Calculated properties

TiCo2Si2 (#139) was studied in r2SCAN meta-GGA, where its magnetization M equals 0.00 μ_B/atom. Within r2SCAN meta-GGA, BiMg2GaS5 (#156) is found to have a magnetization M of 0.00 μ_B/atom. LiNiN (#14) was studied in r2SCAN+rVV10 (remark: the magnetic order is undecided), where its magnetization M equals 0.00 μ_B/atom. Ag3In (P63/mmc) was studied in r2SCAN meta-GGA, where its magnetization M equals 0.00 μ_B/atom. alpha-Pb3V2O8 (C2) was studied in r2SCAN meta-GGA, where its magnetization M equals 0.00 μ_B/atom. Mn2Fe2CoNi (#99) (1/1 SL) was studied in DFT-LDA, where its magnetization M equals 1.63 μ_B/atom. Within r2SCAN meta-GGA, MgSc2O4 (#227) is found to have a magnetization M of 0.00 μ_B/atom. Within r2SCAN+rVV10, RbReO4 (#88) is found to have a magnetization M of 0.00 μ_B/atom. Within r2SCAN meta-GGA, LiRe2O6 (#71) is found to have a magnetization M of 0.00 μ_B/atom. Within r2SCAN+rVV10, BaPb(CO3)2 (#2) is found to have a magnetization M of 0.00 μ_B/atom. AgICl4 (#140) was studied in r2SCAN+D4, where its magnetization M equals 0.00 μ_B/atom. Within r2SCAN meta-GGA, GdLuGa2Al4 (#123) is found to have a magnetization M of 0.00 μ_B/atom. FeO(OH) (#160) was studied in r2SCAN+U+rVV10, where its magnetization M equals 0.00 μ_B/atom. Within HSE06 hybrid DFT, Li4FeAs2 (#28) is found to have a magnetization M of 0.00 μ_B/atom. NaPt3B2 (#191) was studied in r2SCAN meta-GGA, where its magnetization M equals 0.00 μ_B/atom. Within optB88-vdW, NbHSe2 (#194) is found to have a magnetization M of 0.00 μ_B/atom. litharge (PbO) was studied in HSE06+D3, where its magnetization M equals 0.00 μ_B/atom. Within r2SCAN+rVV10, SrPt2Al2 (P4/nmm) is found to have a magnetization M of 0.00 μ_B/atom. Within r2SCAN meta-GGA, Na3HoCl6 (#146) (remark: 4f moments left out) is found to have a magnetization M of 0.00 μ_B/atom. Co4AgAuZn2 (#10) (1/1 SL) was studied in WC, where its magnetization M equals 0.71 μ_B/atom. Within r2SCAN meta-GGA, chalcopyrite LiGaSe2 is found to have a magnetization M of 0.00 μ_B/atom. Within r2SCAN+rVV10, GaHCl2 (#2) is found to have a magnetization M of 0.00 μ_B/atom. Ca2Zr5O12 (P1) was studied in r2SCAN meta-GGA, where its magnetization M equals 0.00 μ_B/atom. Within r2SCAN meta-GGA, LiNiF3 (Pnma) is found to have a magnetization M of 0.00 μ_B/atom. Within r2SCAN meta-GGA, Na2Sm3O(BO3)3 (#1) (remark: 4f moments left out) is found to have a magnetization M of 0.00 μ_B/atom. FeGa4As4Se (Cm) was studied in r2SCAN+rVV10, where its magnetization M equals 0.00 μ_B/atom. cubic RbClO4 (F-43m) was studied in r2SCAN meta-GGA, where its magnetization M equals 0.00 μ_B/atom. Sr2MnO3F (#129) was studied in r2SCAN meta-GGA, where its magnetization M equals 0.00 μ_B/atom. Within r2SCAN+rVV10, RbScCl4 (#63) is found to have a magnetization M of 0.00 μ_B/atom. Cs6HgBiF2 (#225) was studied in DFT (PBEsol), where its magnetization M equals 0.05 μ_B/atom. Rb2Sn2O3 (Pm-3m) was studied in r2SCAN+rVV10, where its magnetization M equals 0.00 μ_B/atom. Within DFT (PBEsol), UPS (#129) (remark: the magnetic order is undecided) is found to have a magnetization M of 0.65 μ_B/atom. As measured, UPS (P4/nmm) has a saturation moment per atom of 0.3433 μB (single crystal, 20 K, vibrating-sample magnetometry).